Fe2As (P4/nmm): theory against experiment

Bulk modulus. Experiment gives 168.6 GPa (high-pressure synchrotron X-ray diffraction). Calculations give 156 GPa with vdW-DF3-opt2, 111 GPa with r²SCAN+D3, 196 GPa with LDA, 150 GPa with vdW-DF3-opt2, Reuss's bound, as under hydrostatic pressure, 127 GPa with rVV10, Reuss's bound, as under hydrostatic pressure, 107 GPa with r²SCAN, 172 GPa with PBEsol, 167 GPa with PBEsol, Reuss's bound, as under hydrostatic pressure, 149 GPa with optB86b-vdW, Reuss's bound, as under hydrostatic pressure, 175 GPa with AM05, 159 GPa with PBE+D3, Reuss's bound, as under hydrostatic pressure, 154 GPa with rev-vdW-DF2, 156 GPa with optB86b-vdW and 148 GPa with rev-vdW-DF2, Reuss's bound, as under hydrostatic pressure.

Debye temperature. In the lab it is 296 K (polycrystal, calorimetric, low-temperature specific heat). Calculations give 223 K with BLYP, 302 K with revPBE+D3, 291 K with PBE, 322 K with vdW-DF-cx, 314 K with optB86b-vdW, 294 K with r²SCAN, 307 K with PBE+D3, 318 K with vdW-DF3-opt2, 284 K with r²SCAN+D3, 363 K with LDA, 289 K with r²SCAN+D4, 334 K with PBEsol, 342 K with AM05 and 298 K with rVV10.

Lattice constant a. In the lab it is 3.627 Å (Cu2Sb type), 3.634 Å (Cu2Sb type) and 3.63 Å (Cu2Sb type). Calculations give 3.543 Å with AM05, 3.8 Å with r²SCAN+D3, 3.564 Å with vdW-DF-cx, 3.699 Å with HSE06, 3.963 Å with B3LYP, 3.571 Å with PBEsol, 3.694 Å with HSEsol, 3.89 Å with LAK, 3.685 Å with r²SCAN0, 3.521 Å with MS2, 3.626 Å with PBE, 3.808 Å with r²SCAN, 3.742 Å with PBE0 and 3.51 Å with LDA.